First-principles data

Task: estimate the r2SCAN meta-GGA result for tetragonal CdMgP4Si2 (I-4).
Answer: E_form -0.41 eV per atom

Q: What does r2SCAN+rVV10 give for CsCl-type SnTe?
A: The E_form is 0.00 eV per atom.
Measurements on SnTe (Fm-3m) find a formation enthalpy of -60.67 kJ/mol (298 K, mass spectrometry of the vapour).

Task: estimate the HSE06 hybrid DFT result for orthorhombic CaNi2Pb6Pd2 (Amm2) (remark: doubtful: it includes the strain energy of another functional's geometry).
Answer: E_form -0.18 eV per atom

Task: estimate the WC result for HfZrGe2As2 (P4mm).
Answer: E_form -0.77 eV per atom

Q: What does r2SCAN+U give for rhombohedral CrF6La (R-3m)?
A: The E_form is -3.73 eV per atom.

Task: estimate the r2SCAN meta-GGA result for tetragonal Hf3NbPd2 (P4/mmm).
Answer: E_form -0.41 eV per atom

Q: What does r2SCAN meta-GGA give for orthorhombic Fe2InY6 (Immm)?
A: The E_form is -0.14 eV per atom.

Task: estimate the r2SCAN+rVV10 result for orthorhombic CuS5Sn2Ti (Cmc21).
Answer: E_form -0.76 eV per atom

Q: What does r2SCAN+rVV10 give for triclinic C12H10ClNO2Ru (P-1)?
A: The E_form is -0.19 eV per atom.

Q: What does r2SCAN meta-GGA give for YMnRhGe2 (I-4m2)?
A: The E_form is -0.81 eV per atom.

Task: estimate the r2SCAN meta-GGA result for monoclinic CdCu2GeS4 (Pc).
Answer: E_form -0.52 eV per atom

Task: estimate the HSE06 hybrid DFT result for monoclinic CaN8Na8W2Zn (C2).
Answer: E_form -0.38 eV per atom

Q: What does WC give for LaBiAl2O6 (Imm2)?
A: The E_form is -2.77 eV per atom.

Task: estimate the r2SCAN+rVV10 result for hexagonal CsErS2 (P63/mmc).
Answer: E_form -2.18 eV per atom

Q: What does r2SCAN+rVV10 give for hexagonal BrLa5Sb3 (P63/mcm)?
A: The E_form is -1.46 eV per atom.

Q: What does optB88-vdW give for tetragonal AsNi5Pb (P4/mmm) (remark: doubtful: it includes the strain energy of another functional's geometry)?
A: The E_form is -0.01 eV per atom.